| formula | space group | case | experimental value | theory | remark | result |
|---|---|---|---|---|---|---|
| wurtzite MgTe | P63mc, No. 186 | - | - | PW91 | - | electron band mass 0.17 mₑ |
| half-Heusler HfRhSb | - | - | - | PBE | - | heat of formation -0.9 eV atom⁻¹ |
| D022 NbPd3 | - | - | - | PBEsol | - | basal-plane ρλ 11.48 10⁻¹⁶ Ω m²; (ρλ)_c 17.96 10⁻¹⁶ Ω m² |
| delta-TiH2 | Fm-3m, No. 225 | at p = 2 GPa | - | PBEsol | - | softest optical mode frequency at q = 0 (negative if unstable) 1182 cm⁻¹ |
| Br6 Na2 Pt1 | P21/c, No. 14 | - | - | r²SCAN+rVV10 | without LO-TO splitting | highest phonon wavenumber at q = 0 (without LO–TO splitting) 232 cm⁻¹ |
| As2 Co2 Mn5 Pt1 | P42/mmc, No. 131 | transition: Néel | - | PBE force theorem | - | Weiss constant θ from force-theorem Jij -965 K; magnon bandwidth from the magnetic force theorem 408 meV; magnon speed vm (force theorem) 37.8 km s⁻¹ |
| Cu3 Rb1 S2 | P-3m1, No. 164 | - | - | PBE | - | density ρ 3.57 g/cm^3; energy relative to competing phases -65 meV per atom; E_coh per atom 3.45 eV atom⁻¹ |
| Be2 N2 Sr1 | I4/mcm, No. 140 | - | volume 11.93 Å³/atom (diffraction) | PBEsol | - | V/N 12 Å3/atom |
| Cr4 Mn2 Se1 Te7 | R3m, No. 160 | - | - | r²SCAN | - | density ρ 5.76 g/cm^3; energy relative to competing phases 9 meV per atom; E_coh per atom 3.32 eV atom⁻¹; density of states at the Fermi level 0.05 per eV per atom |
| Cd5 Cl2 Te4 | C2, No. 5 | - | - | r²SCAN+rVV10 | or more | highest hole effective mass in any crystal direction 50 mₑ |
| I1 Li1 O3 | P63, No. 173 | - | a = 5.48, c = 5.17 Å (E2_3), density 4.5 g/cm³ (α, hexagonal, 293 K) | PBEsol | - | a-axis lattice constant 5.408 Å; c 5.064 Å; density ρ 4.709 g/cm^3; avg. NN distance rNN 1.882 Å |
| rocksalt NaBr | - | at p = 8 GPa | NaBr (Fm-3m) at ambient pressure: static permittivity 5.99 (bulk) | PBEsol | - | total (electronic + ionic) dielectric constant 5 |
| C2 N2 O2 S2 | C2/c, No. 15 | - | - | r²SCAN+D4 | - | computed band-gap energy 1.5 eV |
| Ge1 Ir1 Ti1 | P63/mmc, No. 194 | - | - | PBE | - | heat of formation -0.7 eV atom⁻¹ |
| ordered K0.5Na0.5Cl | R-3m, No. 166 | - | K0.5Na0.5Cl (alloy, Fm-3m): density 2.0368 g/cm³ (directly measured bulk density, includes Schottky defects) | r²SCAN+rVV10 | - | density ρ 2.15 g/cm^3; energy relative to competing phases 18 meV per atom; E_coh per atom 3.37 eV atom⁻¹ |
| Cs2Pb2O3 | I213 | - | - | r²SCAN | - | V/N 27 Å3/atom |
| cubic Ag2O | - | at p = 3 GPa | - | PBEsol | - | softest optical mode frequency at q = 0 (negative if unstable) 43.24 cm⁻¹ |
| Ba2 O5 Te1 | C2/c, No. 15 | - | - | HSE06 | - | computed band-gap energy 4.3 eV |
| Be1 S2 Zn1 | P3m1, No. 156 | - | - | PBE | doubtful | electron band mass 0.25 mₑ |
| orthorhombic CsCaI3 | Pnma | - | - | r²SCAN+rVV10 | - | V/N 45 Å3/atom |
| Ag5 K1 Nb2 O8 | P-4, No. 81 | - | - | r²SCAN | - | density ρ 5.46 g/cm^3; energy relative to competing phases 133 meV per atom; E_coh per atom 4.62 eV atom⁻¹ |
| B3 In1 N4 | P-43m, No. 215 | - | - | r²SCAN | - | softest optical mode frequency at q = 0 (negative if unstable) 278.2 cm⁻¹ |
| beta-V2O5 | - | - | - | r²SCAN+rVV10, averaged at 300 K | - | ⟨mh*⟩ 3.58 mₑ |
| Be center in Al26Ga10N36 | - | - | - | VASP (HSE06 on PBE+U geometries) | - | defect level above the VBM 0.9081 eV; log₁₀ of the hole capture constant cp -4.93 cm³/s; optical emission energy Eem 2.84 eV; radiative electron capture rate constant 0.182 10⁻¹³ cm³/s |